Within r2SCAN+U and HSE06, monoclinic CsMo2O13P3 (P2/c) is found to have an ε_inf of 2.88, a vibrational part of the static dielectric constant of 7.29, an index of refraction of 1.70, a linear birefringence of 0.095, a below-bandgap Fresnel reflectance of 0.067 and a clamped-ion polarisability of 26.5 Å³ per formula unit. tetragonal Ge2Ir2Li (I4/mmm) was studied in DFT-PBEsol, where its frequency of the lowest Γ-point optical mode (negative values denote imaginary frequencies) equals 95.20 cm-1. Within DFT (r2SCAN), CrB-type AlZr (Cmcm) is found to have an unscreened free-electron (Drude) plasma energy of 4.47 eV, a minimum unscreened plasma energy over polarizations of 3.31 eV, a first (lowest) plasmon energy of 16.22 eV, a solar absorptance of an opaque sample of 48 %, a T_lum (film thickness 10 nm) of 30 % and an energy width ΔE of the hyperbolic window of 0.00 eV. Ti3NiAl2N (Fd-3m) was studied in DFT (r2SCAN), where its Vzz at the Ti nucleus equals -2.64 ×10²¹ V/m², its ηQ(Ti) equals 0.48, its unsigned quadrupole coupling constant (QCC) of Ti equals 15.8 MHz, its maximum titanium nuclear quadrupole resonance (NQR) frequency equals 3.30 MHz, its Vzz at the Ni nucleus equals -3.54 ×10²¹ V/m² and its ηQ(Ni) equals 0.00. CdI2-type VI2 (P-3m1) was studied in hybrid DFT (HSE06), where its max abs(m) in V atomic spheres equals 2.70 μB. Within r2SCAN+rVV10, monoclinic As2La6P3S (C2/m) is found to have a plasma frequency ωp of 2.79 eV, a √⟨v_F²⟩ of 6.37 ×10⁵ m/s, a resistivity–mean free path product (ρλ) of 40.9 ×10⁻¹⁶ Ω m², a minimum plasma frequency of 2.54 eV, a ħω_p (max) of 2.97 eV and a resistivity × MFP along the best axis of 36.5 ×10⁻¹⁶ Ω m². Within hybrid DFT (HSE06), a Li(Ca) center in clinopyroxene CaGe2O6Zn (remark: further charges may be stable) is found to have an acceptor ionization energy (0/1-) of 0.61 eV and a trap depth Ec − Et (0/1-) of 3.89 eV. Within DFT-PBEsol, a V(B)⁰ center (site 3 of 7) in monoclinic AsB7P4Sb2 (Cm) (42-atom host supercell, chemical potentials taken from the elemental phases) is found to have a formation enthalpy of 2.03 eV. the (11-20) rhombohedral CdMgTe2 surface (R3m) (film 4.6 angstroms in thickness) was studied in DFT (r2SCAN), where its surface electron affinity (EA) equals 3.05 eV. monoclinic Cl2S2Sn3 (C2/m) was studied in r2SCAN+rVV10, where its Vzz at the S nucleus equals -2.92 ×10²¹ V/m², its ηQ(S) equals 0.46, its unsigned quadrupole coupling constant (QCC) of S equals 4.90 MHz, its maximum sulfur nuclear quadrupole resonance (NQR) frequency equals 2.54 MHz, its Vzz at the Cl nucleus equals -5.86 ×10²¹ V/m² and its ηQ(Cl) equals 0.28. Within r2SCAN+U, rhombohedral Co2FeO6Sn (R3) is found to have a Fe-site μ_spin magnitude (incl. SOC) of 3.97 μB and a spin contribution to the total magnetic moment with SOC of 2.00 μB per formula unit. Within r2SCAN and r2SCAN+rVV10, monoclinic BO3Sb (Cc) (remark: signs depend on the cell's orientation) is found to have a r33^ion of -4.73 pm/V, a r51^ion of -2.63 pm/V, a r13^ion of -2.56 pm/V, a r23^ion of -2.57 pm/V, a r42^ion of -1.74 pm/V and a r21^ion of -0.77 pm/V. Within r2SCAN+U, Na2Cu(CO3)(SO4) (P21/m) is found to have a mean-field transition temperature TMF of 4.4 K, a θCW of 4.4 K and a spin-wave bandwidth of 4.6 meV. Within r2SCAN+D4, orthorhombic ClO2Rb (Cmcm) (shear strain of +5.4% between the [001] and [100] directions) is found to have an E_strain of 1.129 meV/atom and a shearing stress (τ) of 0.343 GPa. monoclinic CdHP2 (P2/c) was studied in DFT (r2SCAN), where its elastic shear modulus equals 15 GPa and its Young's modulus equals 40 GPa. orthorhombic BiCo2GaO5 (Aem2) was studied in r2SCAN+U+rVV10, where its volume per atom equals 11.5 Å³ per atom. The V(O)–H(i) complex in alpha-quartz GeO2 was studied in DFT (r2SCAN), where its metastable trap level Et − Ev (2+/1+) equals 0.58 eV, its metastable trap level Et − Ev (1+/0) equals 3.77 eV and its metastable acceptor ionization energy (0/1-) equals 3.64 eV. Within r2SCAN, for the best-conducting or the mean polarisation, Sc3Zr3TaN8 (R-3m) is found to have a lowest plasmon energy ħω_p (highest-conductivity or averaged polarization) of 1.73 eV. alumotantite (AlO4Ta) was studied in Boltzmann equation in the hybrid HSE06, where its relative coherence contribution to the lattice thermal conductivity at 300 K (BTE, HSE06) equals 5.73 %, its κL,max/κL,min at 300 K (HSE06, BTE) equals 1.99, its lattice contribution to the thermal conductivity at 300 K, minimized over direction (Boltzmann equation, HSE06 hybrid functional) equals 6.97 W/m·K, its average phonon linewidth-to-frequency ratio at 300 K from the Boltzmann transport equation with HSE06 equals 1.26 % and its HSE06 lattice thermal conductivity κ_lat at 300 K, averaged over x, y and z equals 11.1 W/m·K. Measurements on AlO4Ta (C2/m) find a thermal conductivity of 3.9 W/(m K) (polycrystal, 94.5% dense, 298 K, laser flash with DSC heat capacity). Within DFT (r2SCAN), orthorhombic Co3Ir (Imm2) is found to have an Ir magnetic moment of 0.56 μB. the (10-14) kutnohorite C2CaMnO6 surface (terminated by O over O and CaMnC2O2) was studied in r2SCAN+U, where its γ_surf equals 0.51 J/m2. trigonal Be2HgSe4Zn (P3m1) was studied in DFT-PBEsol (remark: without LO-TO splitting), where its highest phonon wavenumber at q = 0 (without LO–TO splitting) equals 539 cm-1. cubic IrMg2Zr (F-43m) was studied in DFT (r2SCAN), where its compression modulus equals 117 GPa. Within DFT (r2SCAN), triclinic FeP4Si4 (P1) is found to have a TDDFT absorption depth at 30.4 nm of 119.9 nm, a TDDFT absorption depth at 58.4 nm of 26.5 nm, a TDDFT reflectance at 30.4 nm of 0.33 % and a TDDFT reflectance at 58.4 nm of 16.8 %.